Crystal; Symmetry; Case; Theory; Remark; Result; lab value
Pu2Lu3B4; P-3m1; -; DFT (PBE); -; E_form -0.40 eV/atom; -
Be3ThLa2Si3; P63/mcm; -; r2SCAN meta-GGA; -; total magnetic moment per atom 0.00 μB/atom; -
CsAsF6; F-43m; -; r2SCAN meta-GGA; -; volume per atom 23.2 Å³ per atom; -
PtRhCu2; P4mm; -; DFT (PBEsol); -; resistivity ρ at 300 K 13.9 μΩ·cm; -
TaTiC; Cmmm; -; DFT (PBE); -; "ρ_calc 9.78 g/cm^3; energy relative to competing phases 31 meV per atom; cohesive energy per atom 7.70 eV/atom; D(E_F) 0.42 per eV per atom"; -
TiUCsTe5; Pmma; -; r2SCAN+rVV10; the magnetic order is undecided; total magnetic moment per atom 0.00 μB/atom; -
TaCsTeO6; Imma; -; HSE06 hybrid DFT; -; calculated minimum direct band gap 4.51 eV; -
boron-doped diamond (C) with [B] = 10^19.65 cm⁻³ grown at 1700 °C; -; -; HSE (25% exact exchange, 33% in cubic BN); -; acceptor level E_A 0.318 eV; -
EuB2O2F4; P1; -; r2SCAN meta-GGA; -; "ρ_calc 4.58 g/cm^3; energy relative to competing phases 57 meV per atom; cohesive energy per atom 5.87 eV/atom"; -
Ba4O5; I4mm; -; r2SCAN, of the electrons alone, at long wavelengths; -; "real part of the refractive index 1.950; birefringence 0.053"; -
Mg2GeO4; Fd-3m; +2.25% biaxial strain in the (001) plane; DFT-LDA; -; calculated direct gap E_g,dir 3.021 eV; Mg2GeO4 (spinel, Fd-3m): optical gap = 5.1 eV (film, spectroscopic ellipsometry)
D022 Al3Ti; -; (001)-plane biaxial strain: +1.5%; EAM (force field); doubtful: it relaxed to a cell whose proportions differ from the given one's by over 8%; frequency of the lowest Γ-point optical mode (negative values denote imaginary frequencies) 227.6 1/cm; -
tausonite (TiSrO3); -; non-spin-polarized; DFT (PBE); -; "G-modulus 109 GPa; modulus of elasticity in tension 269 GPa"; TiSrO3 (Pm-3m): shear modulus = 112.8 GPa (pulse-echo ultrasonics at ambient conditions), Young's modulus = 285 GPa
cubic SrCl2; -; -; PBE+D3(BJ); -; "Hill-averaged shear modulus G_H 14.47 GPa; Young's modulus E in the Hill approximation 38.41 GPa; elastic constant C11 71.91 GPa; elastic constant C12 19.45 GPa; elastic constant C44 9.50 GPa"; shear modulus = 14.69 GPa (fluorite, 300 K, Hill average from single-crystal constants, resonance), C11 = 70.2 GPa (195 K, ultrasonic pulse echo), C12 = 16.4 GPa, C44 = 9.72 GPa (195 K, ultrasonic pulse echo)
BiMg2VO6; Cmcm; -; r2SCAN meta-GGA; -; "ρ_calc 5.07 g/cm^3; energy relative to competing phases 6 meV per atom; cohesive energy per atom 5.22 eV/atom"; density = 5.093 g/cm³ (single crystal, calculated from X-ray cell, single-crystal X-ray diffraction)
Cu4SrP3; P4/mmm; -; r2SCAN meta-GGA; -; total magnetic moment per atom 0.00 μB/atom; -